First-principles data

HfW$_{2}$(111) on AlF$_{3}$(0001)
functional: r2SCAN+rVV10
remark: this method failed a lab check: work of separation
work of separation: 1.89 J/m²

Cs4Na2SbP (P-6m2)
functional: HSE06
formation energy: -0.33 eV per atom

AgSn$_{2}$Sb$_{3}$ (Cc, No. 9)
functional: r2SCAN+rVV10
plasma frequency: 0.96 eV
rms Fermi velocity: 4.57 ×10⁵ m/s
resistivity times mean free path: 258 ×10⁻¹⁶ Ω m²
lowest plasma frequency: 0.69 eV
highest plasma frequency: 1.26 eV
resistivity times mean free path along best axis: 155 ×10⁻¹⁶ Ω m²

PbMn$_{2}$F$_{8}$ (I$\bar{4}$2m, No. 121)
functional: r2SCAN+U
nearest neighbours (Mn–F): 1.83 Å
nearest neighbours (Pb–F): 2.44 Å

B2 FeCo (Pm-3m)
functional: r²SCAN
highest phonon frequency: 315 cm-1
mean phonon frequency: 234 cm-1
Debye temperature of the mean phonon frequency: 449 K
widest phonon gap: 0 cm-1
zero point energy: 43.5 meV/atom
isochoric specific heat at 298 K: 0.390 J/(g K)

AgAlTe$_{2}$ (I$\bar{4}$2d, No. 122), temperature: 300
functional: HSE06
lattice thermal conductivity in its best direction at 300 K by the Boltzmann equation in HSE06: 2.00 W/(m K)
mean lattice thermal conductivity with one isotope of each element at 300 K by the Boltzmann equation in HSE06: 1.96 W/(m K)
share of the heat-carrying phonons' scattering that is by four-phonon collisions at 300 K by the Boltzmann equation in HSE06: 22.3 %
free path beyond which half of the heat is carried at 300 K by the Boltzmann equation in HSE06: 88.9 nm
lattice thermal conductivity along a at 300 K by the Boltzmann equation in HSE06: 2.00 W/(m K)
lattice thermal conductivity along b at 300 K by the Boltzmann equation in HSE06: 2.00 W/(m K)

MnNi6In (P4/mmm)
functional: r²SCAN
log moment slope with log volume: 0.89
hydrostatic bulk modulus: 176 GPa

Ni3GaTe2 (P63/mmc)
functional: r2SCAN+rVV10
states at the Fermi level per eV per atom of its element (Ni 3d): 0.73
states at the Fermi level per eV per atom of its element (Ga 4s): 0.058
states at the Fermi level per eV per atom of its element (Ga 4p): 0.16
states at the Fermi level per eV per atom of its element (Te 5s): 0.017
states at the Fermi level per eV per atom of its element (Te 5p): 0.55

Pd$_{7}$Se$_{4}$ (P2$_{1}$2$_{1}$2, No. 18)
functional: r²SCAN
remark: metallic, and in good metals electrons carry most of the heat
electronic thermal conductivity by Wiedemann Franz at 300 K: 7.9 W/(m K)
bulk over shear modulus: 4.14
longitudinal sound speed: 4.16 km/s
transverse sound speed: 1.78 km/s
mean sound speed: 2.01 km/s
Debye temperature: 230 K
minimum lattice thermal conductivity: 0.64 W/(m K)

GeAs$_{4}$Se$_{8}$ (F$\bar{4}$3m, No. 216)
functional: r2SCAN and r2SCAN+rVV10
remark: signs depend on the cell's orientation
ions' part of the Pockels coefficient (r41): 1.30 pm/V

Cu$_{2}$MgGeTe$_{4}$ (110) (I$\bar{4}$2m, No. 121), top layer MgGeTe$_{2}$, then Te, from the bulk band edges
functional: HSE06
surface electron affinity: 4.58 eV

CdI2-type SiS$_{2}$, mobile holes (h⁺)
functional: HSE06 with spin–orbit coupling
highest power factor over relaxation time (300 K): 70 ×10¹⁰ W/(m K² s)
highest power factor over relaxation time (600 K): 130 ×10¹⁰ W/(m K² s)
highest power factor over relaxation time (900 K): 170 ×10¹⁰ W/(m K² s)

BiN$_{2}$F$_{5}$ (Immm, No. 71), mobile holes (h⁺)
functional: r2SCAN with spin–orbit coupling
remark: The holes are so heavy that they may hop rather than move in bands, which the calculation assumes
highest power factor over relaxation time (300 K): 14 ×10¹⁰ W/(m K² s)
highest power factor over relaxation time (600 K): 11 ×10¹⁰ W/(m K² s)
highest power factor over relaxation time (900 K): 9.8 ×10¹⁰ W/(m K² s)

Cs$_{3}$OsO$_{5}$ (Cmcm, No. 63), 189Os Mössbauer spectroscopy
functional: r²SCAN
isomer shift against a source of ¹⁸⁹Ir (Os): -2.21 mm/s

Mg(0001) on Ba$_{2}$HfS$_{4}$(001)
functional: r2SCAN+rVV10
remark: this method failed a lab check: work of separation
work of separation: 0.596 J/m²

BiCrO$_{3}$ (P2$_{1}$/c, No. 14)
functional: r²SCAN
Curie Weiss temperature: -164 K
fastest magnon speed: 12 km/s
slowest magnon speed: 2.7 km/s
experiment: BiCrO3 (C2/c): Curie-Weiss temperature -351 K (fitted between 250 and 400 K, from the magnetic susceptibility, on a polycrystal)

Ba$_{4}$Zn$_{6}$TlGaSn$_{8}$ (I$\bar{4}$2m, No. 121)
functional: HSE03
density of states within about 0.4 eV of the Fermi level: 0.239 states/eV per atom

Y$_{5}$Rh$_{2}$O$_{12}$ (C2/m, No. 12)
functional: r²SCAN
formation energy: -2.87 eV per atom

Pd$_{2}$InAl (P6$_{3}$/mmc, No. 194)
functional: MACE-MPA-0 (machine-learned potential)
bulk modulus: 106 GPa

C$_{22}$H$_{14}$N$_{2}$ (P2$_{1}$/c, No. 14), at 4 GPa
functional: LDA
electron effective mass: 1.18 electron masses

WSe$_{2}$(0001) on BaMg$_{2}$As$_{2}$(0001), lattice match 2
functional: r2SCAN+rVV10
work of separation: 0.394 J/m²
shortest distance across: 2.85 Å
interface dipole: 0.0263 eV

film of Al(111) on δ-MoN-type MoN(10$\bar{1}$1)
functional: r2SCAN+rVV10
remark: this method failed its lab check
work of separation: 3.14 J/m²
work of adhesion (at most twice the metal's surface energy): 2.06 J/m²
contact angle: 0 degrees

I-42d CuAlS2(101) on I-42d CuGaS2(101), fit 3
functional: r2SCAN+rVV10 with dielectric-dependent hybrid r2SCAN band edges
remark: this method missed its lab check
valence offset (film less substrate): -0.42 eV
conduction offset (film less substrate): 0.73 eV

Ca$_{2}$AgZnN (P2$_{1}$/m, No. 11)
functional: r²SCAN
formation energy: -0.55 eV per atom